DFT-PBEsol run on CaB6 [Pm-3m] (remark: without LO-TO splitting) finished: top optical phonon = 1286 cm⁻¹ [measured: highest zone-centre phonon 1279 cm⁻¹ (powder, Raman at ambient pressure)]
PET-OMAD-S (machine-learned potential) run on rock-salt TiC [Fm-3m], -0.8% biaxial strain parallel to (110) (remark: without LO-TO splitting) finished: top optical phonon = 539 cm⁻¹
DFT-PBEsol run on ordered Nb0.5Ta0.5Mo [Fm-3m] (remark: without LO-TO splitting) finished: top optical phonon = 249 cm⁻¹
PET-OMAD-S (machine-learned potential) run on pyrite-type AuSb2, at a pressure of 4 GPa (remark: without LO-TO splitting) finished: top optical phonon = 175 cm⁻¹
r2SCAN+rVV10 run on K2PdP2 [Cmcm] (remark: without LO-TO splitting) finished: top optical phonon = 503 cm⁻¹
DFT (r2SCAN) run on hcp Cd, at a pressure of 1 GPa (remark: without LO-TO splitting) finished: top optical phonon = 97 cm⁻¹
DFT-PBEsol run on LaFe2P2 [I4/mmm] (remark: without LO-TO splitting) finished: top optical phonon = 433 cm⁻¹
DFT-PBEsol run on YB6 [Pm-3m] (remark: without LO-TO splitting) finished: top optical phonon = 1369 cm⁻¹
DFT (r2SCAN) run on Sr6HgRe12O48 [P422] (remark: without LO-TO splitting) finished: top optical phonon = 1022 cm⁻¹
DFT-PBEsol run on AlB2-type TiB2 [P6/mmm] (remark: without LO-TO splitting) finished: top optical phonon = 901 cm⁻¹
DFT-PBEsol run on GaAl2N2As [I-4m2] (remark: without LO-TO splitting) finished: top optical phonon = 589 cm⁻¹
PET-OMAD-S (machine-learned potential) run on HfTiCN [P3m1] (remark: without LO-TO splitting) finished: top optical phonon = 671 cm⁻¹
DFT-PBEsol run on half-Heusler ScAuSn [F-43m] (remark: without LO-TO splitting) finished: top optical phonon = 208 cm⁻¹
DFT (LDA) run on B2NP [Cm] (remark: without LO-TO splitting) finished: top optical phonon = 1096 cm⁻¹
DFT-PBEsol run on wurtzite BP, -1% biaxial strain parallel to (0001) (remark: without LO-TO splitting) finished: top optical phonon = 827 cm⁻¹ [measured: unstrained BP (zinc blende, F-43m): highest zone-centre phonon 794 cm⁻¹ (300 K, Raman scattering)]
r2SCAN+rVV10 run on NaScTe2 [R-3m] (remark: without LO-TO splitting) finished: top optical phonon = 250 cm⁻¹
r2SCAN+rVV10 run on CdCl2-type CdBr2 (remark: without LO-TO splitting) finished: top optical phonon = 164 cm⁻¹
PET-OMAD-S (machine-learned potential) run on fluorite-type LuH2 (remark: without LO-TO splitting) finished: top optical phonon = 1192 cm⁻¹ [measured: highest zone-centre phonon 1200 cm⁻¹ (powder, Raman spectroscopy)]
DFT (r2SCAN) run on PbBeGeO4 [Cm] (remark: without LO-TO splitting) finished: top optical phonon = 853 cm⁻¹
PET-OMAD-S (machine-learned potential) run on ScIn2AlN4 [Cmmm] (remark: without LO-TO splitting) finished: top optical phonon = 636 cm⁻¹
DFT (r2SCAN) run on CsKTa2S6 [P1] (remark: without LO-TO splitting) finished: top optical phonon = 474 cm⁻¹
DFT-PBEsol run on ordered Ta0.5Nb0.5Si2 [P4/mmm] (remark: without LO-TO splitting) finished: top optical phonon = 339 cm⁻¹
DFT-PBEsol run on C14 SrMg2 [P63/mmc] (remark: without LO-TO splitting) finished: top optical phonon = 244 cm⁻¹
PET-OMAD-S (machine-learned potential) run on zinc-blende GaAs [F-43m], at 8 GPa (remark: without LO-TO splitting) finished: top optical phonon = 293 cm⁻¹ [measured: GaAs (F-43m) at ambient pressure: highest zone-centre phonon 268.2 cm⁻¹ (far-infrared ellipsometry)]
r2SCAN+rVV10 run on NaI [F-43m] (remark: without LO-TO splitting) finished: top optical phonon = 151 cm⁻¹ [measured: NaI (Fm-3m): highest zone-centre phonon 115 cm⁻¹ (film, far-infrared transmission)]
PET-OMat-S (machine-learned potential) run on CuNiAl3 [P3m1] (remark: without LO-TO splitting) finished: top optical phonon = 372 cm⁻¹
DFT-PBEsol run on A15 Nb3Ir (remark: without LO-TO splitting) finished: top optical phonon = 294 cm⁻¹
DFT-PBEsol run on Nb2TaC3 [P-3m1] (remark: without LO-TO splitting) finished: top optical phonon = 662 cm⁻¹
DFT (r2SCAN) run on HfNbCN [P3m1] (remark: without LO-TO splitting) finished: top optical phonon = 710 cm⁻¹
DFT (r2SCAN) run on TaNbMo [P3m1] (remark: without LO-TO splitting) finished: top optical phonon = 208 cm⁻¹
DFT (r2SCAN) run on AlBr2O4(ClO2) [P1] (remark: without LO-TO splitting) finished: top optical phonon = 837 cm⁻¹
PET-OMat-S (machine-learned potential) run on NbWCo6 [P-6m2] (remark: without LO-TO splitting) finished: top optical phonon = 290 cm⁻¹